Simulation summary

Compound  Symmetry  System  Theory  Remark  Result  experiment
BaSbO2Cl(010) slab  Cmcm  half a layer of Cl termination above Ba  r2SCAN meta-GGA  -  outward relaxation of surface Cl atoms relative to the slab center -0.32 angstrom  -
bismuth(III) telluride  C2/m  -  r2SCAN+rVV10  -  exfoliation energy 24.2 meV/Å^2; energy per atom required to isolate a layer from the bulk 112 meV per atom; monolayer ionization energy 5.44 eV  -
CuCo8  I4/mmm  -  r2SCAN meta-GGA  -  R at λ = 450 nm 58 %; R at λ = 550 nm 61 %; R at λ = 633 nm 65 %; R at λ = 650 nm 66 %  -
KGeICl2  P21/m  -  r2SCAN+rVV10 shifted to the HSE06 gap  -  calculated onset energy in excess of the band gap Eg 0.20 eV; threshold energy for direct absorption of 10 per micrometer 3.09 eV; linear absorption coefficient (direct transitions, 589 nm) 0.00 per μm; η_max of an ideal 0.5 μm thick solar cell (direct transitions only) 5.1 %  -
SnCs2Te5  I4/mcm  -  r2SCAN+rVV10  -  shear modulus 10 GPa; elastic modulus 26 GPa  -
InMg2AgS4  I-42m  -  r2SCAN meta-GGA  -  specific heat capacity at constant volume cV (T = 298 K) 0.450 J g⁻¹ K⁻¹  -
La3MgPt8  R3m  -  r2SCAN meta-GGA  -  total DOS at the Fermi energy calculated with SOC 0.45 per eV per atom; E_coh with spin-orbit coupling 5.58 eV atom⁻¹  -
MoZnF6  C2/m  -  HSE06 hybrid DFT  -  largest sphere-integrated Mo moment magnitude 1.09 Bohr magnetons  -
Ta2AlC  R3m  -  r2SCAN meta-GGA  -  worst-axis resistivity scaling figure of merit ρ0 × λ 52.2 ×10⁻¹⁶ Ω m²  -
Cu7Au  Fm-3m  neutral Au antisite on the Cu site (Au(Cu)) (next to 12 Cu), 32-site supercell, μ_Cu at the Cu-rich limit  r2SCAN+SOC  -  formation enthalpy -0.40 eV  -
CuZrSi(010) slab  Pnma  -  r2SCAN meta-GGA  -  WF 4.17 eV  -
lanthanum orthoferrite (LaFeO3)  -  -  r2SCAN+U  -  bulk modulus K 176 GPa  bulk modulus 175 GPa (powder, 110 K, high-pressure neutron diffraction to 6.4 GPa)
NiCrGdSmSi4  Pmmn  -  r2SCAN+DMFT at 600 K with a fixed double counting  4f levels left out  proportion of states on the magnetic ions at the poorer edge of the DMFT band gap, defined as 0 if the gap is absent or set by a broad band 0.00 %  -
MnNbP2O8  P2_1/m  -  r2SCAN+U  -  Nb quadrupolar coupling magnitude 98.2 MHz; highest Nb NQR frequency 16.3 MHz  -
Nb6Zn7  R-3m  -  r2SCAN meta-GGA  -  imaginary dielectric function ε2 (interband only) at 0.5 eV 79; imaginary dielectric function ε2 (interband only) at 0.75 eV 53; imaginary dielectric function ε2 (interband only) at 1 eV 49; imaginary dielectric function ε2 (interband only) at 1.25 eV 38; imaginary dielectric function ε2 (interband only) at 1.5 eV 32; imaginary dielectric function ε2 (interband only) at 2 eV 26  -
GaHf4P  P4/mcc  -  r2SCAN meta-GGA  -  shortest Ga–Ga bond length 2.62 angstrom; shortest P–P bond length 2.62 angstrom; NN Hf–P separation 2.74 angstrom  -